Computed values

HSE06 hybrid DFT run on triclinic KAlBr6 (P1, No. 1) finished: calculated direct band gap = 3.42 eV, calculated energy gap including spin-orbit interaction = 3.25 eV
HSE06 hybrid DFT run on monoclinic K3NaAg2As2 (Pm, No. 6) finished: calculated direct band gap = 1.84 eV, calculated energy gap including spin-orbit interaction = 1.53 eV
HSE06 hybrid DFT run on cubic PtN2 (Pa-3, No. 205) finished: calculated direct band gap = 2.74 eV
HSE06 hybrid DFT run on tetragonal Bi5O5ICl4 (P4/ncc, No. 130) finished: calculated direct band gap = 3.48 eV
HSE06 hybrid DFT run on Na3VCl6 (C2) finished: calculated direct band gap = 3.08 eV
HSE06 hybrid DFT run on trigonal Fe2ScF9 (P-3m1, No. 164) finished: calculated direct band gap = 5.71 eV
HSE06 hybrid DFT run on TlAg2SbCl6 (R-3) finished: calculated direct band gap = 3.40 eV, calculated energy gap including spin-orbit interaction = 3.07 eV, calculated min. direct gap (incl. SOC) = 3.07 eV
r2SCAN meta-GGA run on monoclinic Cu3SiO5 (C2, No. 5) finished: calculated direct band gap = 1.02 eV
HSE06 hybrid DFT run on Sr5Mn2N6 (C2/c) finished: calculated direct band gap = 1.59 eV
HSE06 hybrid DFT run on triclinic Tb6IrBr10 (P-1, No. 2) (remark: 4f levels left out) finished: calculated direct band gap = 0.54 eV, calculated energy gap including spin-orbit interaction = 0.46 eV
HSE06 hybrid DFT run on orthorhombic In5As3S3 (Pmm2, No. 25) finished: calculated direct band gap = 1.00 eV
HSE06 hybrid DFT run on cubic Rb2KAsBr6 (Fm-3m, No. 225) finished: calculated direct band gap = 3.69 eV, calculated energy gap including spin-orbit interaction = 3.62 eV
HSE06 hybrid DFT run on Ca(BF4)2 (Pnma) finished: calculated direct band gap = 10.61 eV
r2SCAN+rVV10 run on CaLaAgSe3 (P21/m) finished: calculated direct band gap = 1.15 eV
HSE06 hybrid DFT run on Ruddlesden-Popper Sr2SnO4 (I4/mmm, No. 139) finished: calculated direct band gap = 4.89 eV, calculated energy gap including spin-orbit interaction = 4.51 eV, calculated min. direct gap (incl. SOC) = 4.88 eV; vs expt.: Sr2SnO4 (Cmce): optical gap 4.6 eV (roughly, at an unstated temperature, by optical absorption)
HSE06 hybrid DFT run on C4H10N4O6 (P21/c) finished: calculated direct band gap = 4.91 eV, calculated energy gap including spin-orbit interaction = 4.91 eV
HSE06 hybrid DFT run on monoclinic RbK2NaI4 (P2/m, No. 10) finished: calculated direct band gap = 4.76 eV, calculated energy gap including spin-orbit interaction = 4.41 eV, calculated min. direct gap (incl. SOC) = 4.41 eV
r2SCAN0 run on Ag3VO4 (C2/c), on the r2SCAN structure finished: calculated direct band gap = 3.44 eV
HSE06 hybrid DFT run on orthorhombic Zr6CI14 (Cmce, No. 64) finished: calculated direct band gap = 1.33 eV, calculated energy gap including spin-orbit interaction = 1.26 eV, calculated min. direct gap (incl. SOC) = 1.30 eV
HSE06 hybrid DFT run on cubic K2TlBi (Fm-3m, No. 225) finished: calculated direct band gap = 0.89 eV
HSE06 hybrid DFT run on triclinic C10H17N3O6 (P-1, No. 2) finished: calculated direct band gap = 1.88 eV, calculated energy gap including spin-orbit interaction = 1.88 eV
HSE06 hybrid DFT run on CsHgBr (Fmmm) finished: calculated direct band gap = 2.33 eV, calculated energy gap including spin-orbit interaction = 1.05 eV, calculated min. direct gap (incl. SOC) = 2.28 eV
HSE06 hybrid DFT run on orthorhombic CsTl3Br4 (Cmmm, No. 65) finished: calculated direct band gap = 3.30 eV, calculated energy gap including spin-orbit interaction = 2.94 eV, calculated min. direct gap (incl. SOC) = 2.94 eV
HSE06 hybrid DFT run on AlSbTe3 (P21/m) finished: calculated direct band gap = 0.35 eV, calculated energy gap including spin-orbit interaction = 0.19 eV, calculated min. direct gap (incl. SOC) = 0.29 eV